We ran r2SCAN meta-GGA on a-Ta₆₂Nb₆B₂₆N₆ (remark: a learned potential made the glass) and found that its lattice vibrational entropy at 300 K is 3.44 k_B per atom and its vibrational zero-point energy is 48.8 meV atom⁻¹. We ran r2SCAN meta-GGA on tetragonal Au1 Sn1 Sr2 (space group P4/mmm, No. 123) and found that its formation energy relative to the convex hull is 72 meV atom⁻¹, its cohesive energy per atom is 3.30 eV atom⁻¹, its DOS(EF) is 0.42 per eV per atom, its bare Sommerfeld coefficient is 4.00 mJ/(mol K²), its D_calc is 6.76 g/cm^3 and its formation energy per atom including spin-orbit coupling is -0.731 eV atom⁻¹. When tetragonal Ca1 La2 N1 Sn1 (space group P4/mmm, No. 123) is calculated with r²SCAN+rVV10, the formation energy relative to the convex hull is 11 meV atom⁻¹, the cohesive energy per atom is 4.97 eV atom⁻¹, the DOS(EF) is 0.44 per eV per atom, the bare Sommerfeld coefficient is 5.15 mJ/(mol K²), the D_calc is 5.90 g/cm^3 and the formation energy per atom including spin-orbit coupling is -1.180 eV atom⁻¹. When monoclinic Au8 Hf1 Zn2 (space group C2/m, No. 12) is calculated with r2SCAN meta-GGA, the formation energy relative to the convex hull is 29 meV atom⁻¹, the cohesive energy per atom is 3.60 eV atom⁻¹, the DOS(EF) is 0.28 per eV per atom, the bare Sommerfeld coefficient is 7.2 mJ/(mol K²), the D_calc is 16.65 g/cm^3 and the formation energy per atom including spin-orbit coupling is -0.280 eV atom⁻¹. When orthorhombic Dy1 Ga3 In1 Ti2 (space group Fmm2, No. 42) is calculated with PBEsol+DMFT, the Sommerfeld parameter γ is 14.518 mJ/(mol K²). When TaNbC2 (space group I41/amd) is calculated with PBEsol+DMFT, the Sommerfeld parameter γ is 3.288 mJ/(mol K²). We ran r2SCAN meta-GGA on cubic Cr6 Ga1 Si1 (space group Pm3̄, No. 200) and found that its formation energy relative to the convex hull is 74 meV atom⁻¹, its cohesive energy per atom is 3.60 eV atom⁻¹, its DOS(EF) is 0.42 per eV per atom, its bare Sommerfeld coefficient is 7.92 mJ/(mol K²) and its D_calc is 6.85 g/cm^3. When tetragonal N3 Nb2 Ta1 (space group P4/mmm, No. 123) is calculated with PBEsol+DMFT, the Sommerfeld parameter γ is 12.102 mJ/(mol K²). We ran PBEsol+DMFT on 1T-PdTe₂ and found that its Sommerfeld parameter γ is 3.447 mJ/(mol K²). As measured, PdTe2 (P-3m1) has a Sommerfeld coefficient of 6 mJ/(mol K²) (from 0.4 to 3 K, from the normal state's heat capacity, on a single crystal). We ran r²SCAN+rVV10 on rhombohedral Li1 Na4 Pa3 Se8 (space group R3̄m, No. 166) and found that its formation energy relative to the convex hull is 34 meV atom⁻¹, its cohesive energy per atom is 4.55 eV atom⁻¹, its DOS(EF) is 0.42 per eV per atom, its bare Sommerfeld coefficient is 15.7 mJ/(mol K²), its D_calc is 5.82 g/cm^3 and its formation energy per atom including spin-orbit coupling is -1.531 eV atom⁻¹. When orthorhombic Rh2 Ru1 V3 (space group Cmmm, No. 65) is calculated with r2SCAN meta-GGA, the formation energy relative to the convex hull is 72 meV atom⁻¹, the cohesive energy per atom is 5.53 eV atom⁻¹, the DOS(EF) is 0.87 per eV per atom, the bare Sommerfeld coefficient is 12.30 mJ/(mol K²) and the D_calc is 9.37 g/cm^3. When cubic Lu3 O1 Zr1 (space group Pm3̄m, No. 221) is calculated with DFT (PBEsol), the lowest ω_opt(Γ) (< 0 if imaginary) is 100.8 cm^-1, the linear CTE α_avg (300 K) is 10.88 ppm/°C, the heat-capacity-weighted average of the mode Grüneisen parameters at 300 K is 1.453, the Cp at 300 K is 123.25 J/(mol K) and the entropy S at T = 298.15 K is 194.70 J/(mol K). When V2Pd9Zn (space group P4/mmm) is calculated with r2SCAN meta-GGA, the formation energy relative to the convex hull is 2 meV atom⁻¹, the cohesive energy per atom is 4.29 eV atom⁻¹, the DOS(EF) is 0.79 per eV per atom, the bare Sommerfeld coefficient is 22.4 mJ/(mol K²) and the D_calc is 10.72 g/cm^3. We ran r2SCAN meta-GGA on YNi4Zn2 (space group I4/mmm) and found that its formation energy relative to the convex hull is 100 meV atom⁻¹, its cohesive energy per atom is 3.93 eV atom⁻¹, its DOS(EF) is 0.66 per eV per atom, its bare Sommerfeld coefficient is 10.85 mJ/(mol K²) and its D_calc is 8.01 g/cm^3. When a (100) slab of monoclinic Ir1 Ni5 (space group C2/m, No. 12) (thickness t = 15.0 Å) is calculated with PBEsol+DMFT, the Sommerfeld parameter γ is 50.892 mJ/(mol K²). When K3NaU2Te6 (space group C2/m) is calculated with r²SCAN+rVV10, the formation energy relative to the convex hull is 0.0 meV atom⁻¹, the cohesive energy per atom is 3.79 eV atom⁻¹, the DOS(EF) is 0.19 per eV per atom, the bare Sommerfeld coefficient is 5.4 mJ/(mol K²), the D_calc is 5.32 g/cm^3 and the formation energy per atom including spin-orbit coupling is -1.213 eV atom⁻¹. We ran r²SCAN+rVV10 on amorphous 41.4HfO₂·18.3Al₂O₃·30.8SiO₂·9.5ZrO₂ (remark: a learned potential made the glass) and found that its lattice vibrational entropy at 300 K is 1.98 k_B per atom and its vibrational zero-point energy is 84.1 meV atom⁻¹. When tetragonal Co1 Fe1 Zr4 (space group I422, No. 97) is calculated with PBEsol+DMFT, the Sommerfeld parameter γ is 16.332 mJ/(mol K²). When Ga2SeS2 (space group I41md) is calculated with r²SCAN+rVV10, the CV,m at 50 K is 34.5 J/(mol K), the CV,m at 100 K is 65.5 J/(mol K), the CV,m at 200 K is 100.5 J/(mol K), the CV,m at 298 K is 112.5 J/(mol K), the CV,m at 600 K is 121.5 J/(mol K) and the CV,m at 1000 K is 123.5 J/(mol K). When trigonal Ba3 S1 Te2 (space group P3̄m1, No. 164) is calculated with PET-OMAD-S (machine-learned potential), the entropy S at T = 298.15 K is 283.20 J/(mol K). When Fe3Pt (space group Pmmm) is calculated with r2SCAN meta-GGA, the formation energy relative to the convex hull is 31 meV atom⁻¹, the cohesive energy per atom is 5.09 eV atom⁻¹, the DOS(EF) is 0.54 per eV per atom, the bare Sommerfeld coefficient is 5.12 mJ/(mol K²), the D_calc is 11.61 g/cm^3 and the formation energy per atom including spin-orbit coupling is -0.170 eV atom⁻¹. When orthorhombic Ho2 S2 Se1 (space group Immm, No. 71) is calculated with r²SCAN, quasi-harmonic to first order, at constant pressure, with the electrons' part, if any, the r2SCAN-calculated heat capacity Cp at 300 K is 117.5 J/(mol K). When orthorhombic In1 Pd1 Sr1 (space group Pbcm, No. 57) is calculated with r2SCAN meta-GGA, the formation energy relative to the convex hull is 41 meV atom⁻¹, the cohesive energy per atom is 3.44 eV atom⁻¹, the DOS(EF) is 0.44 per eV per atom, the bare Sommerfeld coefficient is 3.09 mJ/(mol K²) and the D_calc is 6.67 g/cm^3. We ran DFT (PBEsol) on tetragonal Al4 Pd1 Pt1 (space group P4/mmm, No. 123) and found that its linear CTE α_avg (300 K) is 8.728 ppm/°C, its heat-capacity-weighted average of the mode Grüneisen parameters at 300 K is 1.517, its Cp at 300 K is 139.56 J/(mol K) and its entropy S at T = 298.15 K is 174.00 J/(mol K).